Calculated properties

| compound | symmetry | case | method | remark | result | experimental value |
|---|---|---|---|---|---|---|
| SrSn3 | R-3m | substitutional barium on the strontium site (Ba_Sr) (site 1 of 2), 1 in 8 | DFT (PBEsol) | - | a 6.915 Å; lattice constant c 32.77 Å; ⟨dNN⟩ (dopant site, 12-fold coordination) 3.512 Å; relative variation of the volume per atom 1.252 % | - |
| FeCo4Pd2Pt3 | Pmm2 | - | EAM (force field) | - | B0 219 GPa | - |
| CuRhSnS4 | Imma | at 600 K | DFT (r2SCAN) | - | third-order anharmonic force in classically sampled thermal configurations as a percent of the harmonic force 22; percentage of the inverse lifetime of heat-carrying phonons due to four-phonon collisions 15; coherence contribution to lattice thermal conductivity in percent 7 | - |
| LaNiBN(100) surface | P4/nmm | 3.7 Å film | DFT (r2SCAN) | - | vacuum work function 2.65 eV | - |
| α-Ta2C | P-3m1 | - | DFT (r2SCAN) | - | mass density 14.97 g cm⁻³; energy relative to competing phases -108 meV per atom; density of states at the Fermi level 0.21 per eV per atom | density = 15.1 g/cm³ (298 K) |
| CaSc2SnO6 | R3 | on the lattice of CaY2SnO6 | hybrid DFT (HSE06) | - | theoretical band gap 4.67 eV | - |
| Sc6HfS8 | Fm-3m | - | DFT (r2SCAN) | - | lightness (L*) 70; a* 13; colour coordinate b* 69; chroma (C*ab) 70 | - |
| Ca2Co2CuO5 | Amm2 | - | DFT (LDA) | - | magnetic moment 0.41 μ_B/atom | - |
| Rb2NaAgTiSe4 | C222 | at 4 GPa | hybrid DFT (HSE06) | - | theoretical band gap 2.13 eV | - |
| C12H16HgN2S8 | C2/m | - | r2SCAN+D3(BJ) | without LO-TO splitting | maximum zone-center phonon frequency (no LO-TO splitting) 3206 cm^-1 | - |
| 2H-SnS2 | P-3m1 | - | optB88-vdW | - | a 3.710 Å; lattice constant c 5.908 Å | a = 3.638, c = 5.88 Å (CdI2 (brucite) type, one-layer hexagonal, single crystal, 300 K, single-crystal X-ray diffraction) |
| TaGe | Immm | - | DFT (r2SCAN) | - | B0 172 GPa | - |
| RbAg2FeV2O8 | P-3 | - | r2SCAN+U | - | effective mass of electrons in the (001) plane 3.8 m₀; me* along c 32 m₀ | - |
| Ca3Zn3In8 | Immm | - | DFT (r2SCAN) | - | NN Zn–Zn separation 2.78 Å; minimum Zn–In interatomic distance 2.82 Å; NN In–In separation 2.90 Å; minimum Ca–Zn interatomic distance 3.18 Å; minimum Ca–In interatomic distance 3.33 Å | - |
| V2WC3(001) surface | Immm | - | DFT (r2SCAN) | - | vacuum work function 4.24 eV | - |
| Mg5Te4S | I-4m2 | holes | HSE06+SOC | - | maximum power factor divided by relaxation time at 300 K with a Seebeck coefficient magnitude of at least 100 μV/K 5.4 ×10¹⁰ W/(m K² s) | - |
| ZnTi(SO4)3 | R3c | holes | HSE06+SOC | The holes are so heavy that they may hop rather than move in bands, which the calculation assumes | thermopower at 300 K for a doping level of 1e+18 cm⁻³ 815 μV K⁻¹; thermopower at 300 K for a doping level of 1e+19 cm⁻³ 616 μV K⁻¹; thermopower at 300 K for a doping level of 1e+20 cm⁻³ 417 μV K⁻¹; thermopower at 300 K for a doping level of 1e+21 cm⁻³ 215 μV K⁻¹ | - |
| Al6As5Sb | P3m1 | - | DFT (r2SCAN) | - | a 4.073 Å; lattice constant c 19.98 Å | - |
| Hf2Ru2SiGe | P-6m2 | 1 + 1 superlattice | r2SCAN+SOC | - | D(E) averaged from about 0.4 eV below to about 0.4 eV above EF 0.603 states/eV per atom | - |
| cubic KCl(110)/rhombohedral Sr2NI(10-14) | - | - | r2SCAN+rVV10 | - | work of separation 0.317 J/m2; closest atomic contact across the interface 2.97 Å; interfacial dipole shift -0.756 eV | - |
| Ca2LaAl9 | C2/m | - | optB88-vdW | - | D(E) averaged from about 0.4 eV below to about 0.4 eV above EF 0.431 states/eV per atom | - |
| Mg2Pt3In | P-3m1 | - | DFT (r2SCAN) | - | cell volume per atom 16.3 Å3/atom | - |
| Tl5SbS4Cl2 | Amm2 | - | r2SCAN+rVV10 | - | energy above the convex hull 43 meV per atom; cohesive energy 3.08 eV atom⁻¹; mass density 6.16 g cm⁻³; formation energy per atom including spin-orbit coupling -0.552 eV atom⁻¹ | - |
| MgGaAlSeS2Te | P1 | -0.8% biaxial strain in the (001) plane | DFT (r2SCAN) | - | cell volume per atom 25.4 Å3/atom | - |